First-principles data

CuV3 (Cmmm) by r²SCAN -> mean atomic volume 12.8 Å^3/atom
CoLa2MgC (P4/mmm), at 2 GPa by PBEsol -> mean atomic volume 20.6 Å^3/atom
C2F3N (P21/c), at 1.5 GPa by PET-OMat-S+D3(BJ) (machine-learned potential) -> mean atomic volume 13.0 Å^3/atom
InGa4Al2Sb7 (R3m) by PET-OMat-S (machine-learned potential) -> mean atomic volume 31.0 Å^3/atom
Sr3SbP (Pnma) by r²SCAN+rVV10 -> mean atomic volume 36.1 Å^3/atom
Nb2WS6 (P-6m2), at 1.5 GPa by GFN1-xTB (tight binding) (remark: doubtful: it relaxed to a cell whose proportions differ from the given one's by over 8%) -> mean atomic volume 16.3 Å^3/atom
Y6TeO12 (R-3) by r²SCAN -> mean atomic volume 13.6 Å^3/atom
C2H6N10O2 (P-1), +1% biaxial strain in the (001) plane by rVV10 -> mean atomic volume 8.9 Å^3/atom; vs experimental value: unstrained C2H6N10O2 (P-1): volume = 8.73 Å³/atom (153 K, diffraction)
FeMn7 (I4/mmm) by PBEsol -> mean atomic volume 10.5 Å^3/atom
Sc4NS2 (Cmmm) by r²SCAN -> mean atomic volume 17.8 Å^3/atom
SnFe4Co8Si3 (Pm-3m) by PBEsol -> mean atomic volume 11.2 Å^3/atom
TaRb5S4F2 (Amm2) by r²SCAN+rVV10 -> mean atomic volume 31.4 Å^3/atom
InTi3N (Cmmm) by r²SCAN -> mean atomic volume 15.3 Å^3/atom
CdHgTe2 (P213) by r²SCAN -> mean atomic volume 32.1 Å^3/atom
HfAgScS4 (Imma) by PBEsol -> mean atomic volume 21.2 Å^3/atom
Ta4Mo9Sb2As2 (C2/m), no spin by r²SCAN -> mean atomic volume 17.3 Å^3/atom
Zr2Na4Se3S3 (Cm) by PBEsol -> mean atomic volume 23.1 Å^3/atom
Al2Co3Fe (P4/mmm), -0.5% uniaxial strain along [001] by WC -> mean atomic volume 11.3 Å^3/atom
ZnK2Si (Cmcm) by r²SCAN -> mean atomic volume 30.5 Å^3/atom
ZrHfO4 (P-1) by r²SCAN -> mean atomic volume 11.7 Å^3/atom
Sc3Hf2In3 (Immm) by r²SCAN -> mean atomic volume 22.4 Å^3/atom
cinnabar-type HgSe, +3% biaxial strain in the (11-20) plane by HSE06+D3(BJ) -> mean atomic volume 26.0 Å^3/atom; vs experimental value: unstrained HgSe (F-43m): volume = 28.07 Å³/atom (diffraction)
VPaO4 (Cmmm) by r²SCAN -> mean atomic volume 12.8 Å^3/atom
CrLiSe2 (P-3m1) by HSE06 -> mean atomic volume 18.4 Å^3/atom